DFT results

* ZnO (zinc(II) oxide), under biaxial strain of +3.6% in the (0001) plane: DFT-PBEsol longitudinal sound velocity v_l (polycrystalline) 5.634 km/s, polycrystalline transverse sound velocity 2.695 km/s, Debye temperature from elastic constants 392.6 K; vs expt.: unstrained ZnO (wurtzite, P63mc): Debye temperature = 416 K (extrapolated to 0 K); unstrained ZnO (zincite, P63mc): longitudinal speed of sound = 6.4 km/s, transverse speed of sound = 2.95 km/s
* wurtzite AlN (space group P63mc), -1.2% uniaxial strain along [1-100]: DFT-PBEsol longitudinal sound velocity v_l (polycrystalline) 10.59 km/s, polycrystalline transverse sound velocity 6.053 km/s, Debye temperature from elastic constants 916.8 K; vs expt.: unstrained AlN (P63mc): longitudinal speed of sound = 10400 m/s (single crystal, thickness extensional mode), transverse speed of sound = 6360 m/s, Debye temperature = 1150 K (298 K)
* B1 lithium chloride: PET-OMAD-S (machine-learned potential) longitudinal sound velocity v_l (polycrystalline) 5.483 km/s, polycrystalline transverse sound velocity 3.283 km/s, Debye temperature from elastic constants 427.1 K; vs expt.: longitudinal speed of sound = 5.26 km/s (298 K), transverse speed of sound = 3.058 km/s (NaCl structure, polycrystal, derived from elastic constants and density, VRH average), Debye temperature = 422 K (calorimetric, limit T to 0 K)
* ordered ZnSe0.25S0.75 (space group P-43m): DFT-PBEsol longitudinal sound velocity v_l (polycrystalline) 5.138 km/s, polycrystalline transverse sound velocity 2.709 km/s, Debye temperature from elastic constants 332.2 K
* AuCu3-type Sn3Y: PET-OMAD-S (machine-learned potential) longitudinal sound velocity v_l (polycrystalline) 3.134 km/s, polycrystalline transverse sound velocity 1.111 km/s, Debye temperature from elastic constants 128.4 K; vs expt.: Debye temperature = 210 K (calorimetric)
* ScInN2 (space group P4/mmm), +3.6% shear strain between [001] and [110]: DFT-PBEsol longitudinal sound velocity v_l (polycrystalline) 7.363 km/s, polycrystalline transverse sound velocity 4.289 km/s, Debye temperature from elastic constants 621.0 K
* ordered ZnS0.5Te0.5 (space group P-4m2), under biaxial strain of +1.2% in the (001) plane: DFT-PBEsol longitudinal sound velocity v_l (polycrystalline) 4.337 km/s, polycrystalline transverse sound velocity 2.320 km/s, Debye temperature from elastic constants 269.1 K
* Al3Ga2InSb6 (space group Pm): DFT-PBEsol longitudinal sound velocity v_l (polycrystalline) 4.225 km/s, polycrystalline transverse sound velocity 2.377 km/s, Debye temperature from elastic constants 254.0 K